formula, symmetry, case, method, remark, result, expt.
Al1 Rb1 Se2, "C2/c, no. 15", -, HSEsol, -, ΔE_f -1.3 eV per atom, -
Ni3 Pd1, "P63/mmc, no. 194", -, PET-OMat-S (machine-learned potential), -, lowest optical phonon frequency at Γ (imaginary shown as negative) 95.16 cm-1, -
Gd2LuAlS6, P21/c, transition: Néel, "r2SCAN fit to orders, mean field", -, molecular-field Néel point (fit to ordered spin states) 3 K, -
F6 La1 Sc1, "Fm-3m, no. 225", -, r2SCAN+U, -, crystallographic density D_x 2.99 g cm⁻³; energy above the convex hull of competing phases 98 meV per atom, -
Ba2 N1, "R-3m, no. 166", -2.4% biaxial strain in the (0001) plane, r2SCAN meta-GGA, -, strain along the (0001) plane normal 0.756 %, -
Ag2 B1 H4 K2, "R3m, no. 160", -, r2SCAN+rVV10, -, minimum plasma frequency over polarization directions 0.07 eV; fraction of incident solar radiation absorbed by a flat surface 59 %; plasmonic FOM (−Re ε/Im ε) at 633 nm 0.45; reflectivity at 633 nm 44 %; visible light transmittance of a film 10 nm thick 74 %; difference in %R between polarizations (λ = 633 nm) 44 points, -
ordered Mg0.5Zn0.5SnO3, "R3, no. 146", at 4 GPa, DFT (PBEsol), -, static dielectric constant ε_0 12, -
Ba1 F6 Hg1 Pb1, "P-6, no. 174", -, DD-r2SCANH with spin-orbit coupling, -, "smallest vertical gap relative to the band gap E_g, both from DD-r2SCANH 0.22 eV", -
Mg1 Ni1 Si1, "Pnma, no. 62", -, r2SCAN meta-GGA, -, width of the hyperbolic energy window 0.00 eV; CIELAB chroma 11; lightness L* 77; a* (redness/greenness) 3; b* (yellowness/blueness) 10; minimum plasma frequency over polarization directions 3.59 eV, -
LiTiF5, P4/n, -, r2SCAN+rVV10, -, volume 12 Å³ per atom, -
Ba5MoSi2O12, C2, -, r2SCAN meta-GGA, -, crystallographic density D_x 4.72 g cm⁻³; energy above the convex hull of competing phases 74 meV per atom; atomization energy per atom 6.00 eV per atom, -
rock-salt LaSb, Fm-3m, -1% biaxial strain in the (001) plane, DFT (PBEsol), doubtful, N(E) within ~0.2 eV of E_F 0.161 states/eV per atom, -
Al2 Mo1 Ti1, "I4/mmm, no. 139", -, DFT (PBEsol), -, lowest optical phonon frequency at Γ (imaginary shown as negative) 197.2 cm-1, -
Ba3Hg2O5, P-3m1, -, r2SCAN+rVV10, -, static dielectric constant ε_0 12, -
NbN, Fm-3m, (311) surface, r2SCAN+rVV10, perhaps lowered by a distortion, specific surface energy 2.1 J m-2, -
Cl2 Ga4 Te7, "P2/m, no. 10", -, r2SCAN+rVV10, -, ΔE_f -0.5 eV per atom, -
NaVO2, R-3m, -, r2SCAN+U, -, ΔE_f -2.3 eV per atom, -
C2 Ce1 Ni1, "Amm2, no. 38", -, DFT (PBE), -, volume 13 Å³ per atom, -
CrAl8, P63/mcm, -, r2SCAN meta-GGA, -, crystallographic density D_x 3.19 g cm⁻³; energy above the convex hull of competing phases 45 meV per atom; atomization energy per atom 3.62 eV per atom; N(E_F) 0.37 per eV per atom, -
Ag1 Cu1 In2, "Pmm2, no. 25", -, DFT (PBE), -, calculated electronic band gap 0.0 eV, -
B1 F1 O3 Si1, "P21, no. 4", -, r2SCAN+rVV10, -, crystallographic density D_x 2.81 g cm⁻³; atomization energy per atom 6.28 eV per atom, -
Br6 Na3 Sm1, "R-3, no. 148", -, r2SCAN+rVV10, -, volume 31 Å³ per atom, -
LiFeS2, Cm, -, HSE06 hybrid DFT, -, calculated electronic band gap 2.2 eV, -
Sb, "P6/mmm, no. 191", -, DFT (PBE), -, crystallographic density D_x 7.35 g cm⁻³; energy above the convex hull of competing phases 252 meV per atom; atomization energy per atom 2.44 eV per atom; N(E_F) 0.64 per eV per atom, "Sb (R-3m): density = 6.691 g/cm³ (at STP), cohesive energy = 2.75 eV per atom (experimental)"
ordered Ge0.5Si0.5HCl3, "Pmn21, no. 31", -, PBE0, -, net magnetic moment μ 0.0 Bohr magnetons per atom, -
zinc-blende GaAs, -, at 1 GPa, DFT (PBEsol), without LO-TO splitting, highest Γ-point phonon frequency 272 cm-1, GaAs (F-43m) at ambient pressure: highest zone-centre phonon = 268.2 cm⁻¹ (far-infrared ellipsometry)
(10-10)-oriented Hf1 N1 surface, "P63/mmc, no. 194", 8.2 Å film, DFT-LDA, -, work function Φ 4.0 eV, Hf1 N1 (Fm-3m): work function = 3.7 eV
body-centered cubic V, -, +0.5% uniaxial strain along [001], r2SCAN meta-GGA, -, volume 13 Å³ per atom, unstrained V (Im-3m): volume = 13.83 Å³/atom (diffraction)
Rh2Al2Si, P-3m1, -, r2SCAN meta-GGA, -, crystallographic density D_x 6.47 g cm⁻³; energy above the convex hull of competing phases 89 meV per atom; atomization energy per atom 5.39 eV per atom; N(E_F) 0.36 per eV per atom, -
ordered Ga0.2Al0.8As, "R3m, no. 160", -, PBE+D3(BJ), -, CBM effective mass 0.09 m0, -
Zn on P-passivated 2-atomic-layer ZnS on GaP(110), -, -, DFT (PBEsol), -, log10 of the midgap density of states 13.08 per eV and cm², -
Gd2Ni2In, Cmmm, -, r2SCAN meta-GGA, -, crystallographic density D_x 8.76 g cm⁻³; atomization energy per atom 4.43 eV per atom; N(E_F) 0.60 per eV per atom, -